Computed values

With r2SCAN-L, we obtain for orthorhombic Nb₂PdSi₂ (space group Immm, No. 71) an atomic volume of 15.3 Å^3/atom.
With r2SCAN+SOC, we obtain for monoclinic MnZrTe₄ (space group P2/m, No. 10) an orbital magnetic moment of manganese with spins along the b axis of 0.061 μB.
Calculations on the orthorhombic ZnPt₃O₆ (110) surface (space group Cmmm, No. 65) (terminated by half a layer of ZnPt, with 2 O beneath) with r²SCAN yield an E_surf of 2.13 J/m^2.
Calculations on Sc5PdCu4 (space group P4/mmm) with r²SCAN yield a single-crystal elastic constant C11 of 147 GPa, a single-crystal elastic constant C12 of 79.4 GPa, a single-crystal elastic constant C13 of 75.3 GPa, a single-crystal elastic constant C33 of 152 GPa, a single-crystal elastic constant C44 of 48.5 GPa and a single-crystal elastic constant C66 of 52.0 GPa.
With r²SCAN, we obtain for hexagonal Zr₃IrAu₂Al₃ (space group P6̄2m, No. 189) a ΔE_f of -0.86 eV/atom.
With r²SCAN, we obtain for orthorhombic ordered Sr₀.₅Ca₀.₅Ga₀.₅Al₀.₅ (space group Amm2, No. 38) a hyperbolic bandwidth of 0.00 eV and a mean imaginary part of the interband dielectric function from 800 to 2500 nm of 20.
With r2SCAN+rVV10, we obtain for trigonal Cs₂LiRuBr₆ (space group P3̄m1, No. 164) a computed band gap E_g of 0.58 eV.
With r2SCAN+rVV10, we obtain for monoclinic RaLaBr₄ (space group C2/c, No. 15) a DOS at E_F of 0.090 per eV per atom.
Calculations on orthorhombic Au₄CuGa (space group Cmmm, No. 65) with vdW-DF3-opt2 yield a DOS within ~0.2 eV of E_F of 0.308 states/eV per atom.
Calculations on trigonal ordered HgS₀.₂₅Te₀.₇₅ (space group P3m1, No. 156) with GGA-PBEsol (remark: without LO-TO splitting) yield a highest Γ-point phonon frequency of 238 1/cm.
With HSE, we obtain for orthorhombic manganese chromite (space group Pnma, No. 62) a computed smallest direct gap of 4.45 eV. Experiment gives MnCr2O4 (Fd-3m) a band gap of 2.5 eV (single crystal, 10 K, optical conductivity onset from reflectivity).
With r²SCAN, we obtain for monoclinic Ca₂Mg₂Cu₃ (space group C2/m, No. 12) a ρ × λ (worst axis) of 22.4 ×10⁻¹⁶ Ω m².
Calculations on a random substitutional alloy of VₓNi₁₋ₓB (x = 0.5) (space group Cmcm, No. 63) with r²SCAN yield a mixing energy per atom (ΔE_mix) of 101.6 meV atom⁻¹, a regular-solution coefficient of the mixing energy of 0.813 eV per shared site, a calculated density of 6.37 g/cc and a departure of the cell volume from Vegard's law (positive if larger) of 1.5 %.
Calculations on monoclinic KFePdO₄ (space group P2/m, No. 10) with r2SCAN+U shifted to the HSE06 gap yield a computed absorption onset relative to the band gap of 0.53 eV, a threshold energy for direct absorption of 10 per micrometer of 3.72 eV, an α at 589 nm (direct transitions only) of 0.00 per μm and an ideal solar conversion efficiency of a 0.5 micron thick PV cell without phonon-assisted absorption of 3.1 %.
Calculations on alpha-AuSe (space group C2/m) with r2SCAN+rVV10 yield a 5d orbital population per Au atom (occupied states) of 9.5, a DOS-weighted average of E − E_F over occupied Au 5d states of -3.99 eV, a 4p orbital population per Se atom (occupied states) of 4.4 and a DOS-weighted average of E − E_F over occupied Se 4p states of -3.52 eV.
Calculations on tetragonal NbPt₉In₂ (space group P4/mmm, No. 123) with r²SCAN yield an orbital-resolved DOS at E_F for Nb 4d (eV⁻¹ per Nb atom) of 0.13, an orbital-resolved DOS at E_F for Pt 5d (eV⁻¹ per Pt atom) of 0.45, an orbital-resolved DOS at E_F for In 5s (eV⁻¹ per In atom) of 0.029 and an orbital-resolved DOS at E_F for In 5p (eV⁻¹ per In atom) of 0.074.